Task: estimate the r2SCAN+D3(BJ) result for CaAl$_{2}$C$_{2}$ (P$\bar{3}$m1).
Answer: average volume per atom 12.8 A^3/atom

Task: estimate the GGA-PBE result for CoP$_{2}$ (P2$_{1}$/c).
Answer: average volume per atom 13.1 A^3/atom

Q: What does r²SCAN give for Na$_{3}$La$_{9}$O$_{3}$(BO$_{3}$)$_{8}$ (P$\bar{6}$2m)?
A: The average volume per atom is 12.7 A^3/atom.
Experimentally, it has a volume of 12.73 Å³/atom (diffraction).

Task: estimate the GGA-PBEsol result for IrCu$_{3}$ (P$\bar{6}$m2).
Answer: average volume per atom 12.3 A^3/atom

Q: What does r²SCAN give for BaRhTeO$_{6}$ (P312)?
A: The average volume per atom is 15.3 A^3/atom.

Task: estimate the r²SCAN result for Nb5VMo4 (P4/mmm).
Answer: average volume per atom 16.6 A^3/atom

Task: estimate the rev-vdW-DF2 result for WSTe (R3m) (biaxial ε$_{∥}$ = +2%, (0001) plane).
Answer: average volume per atom 22.8 A^3/atom

Task: estimate the r²SCAN result for YSbO4 (I41/a).
Answer: average volume per atom 12.6 A^3/atom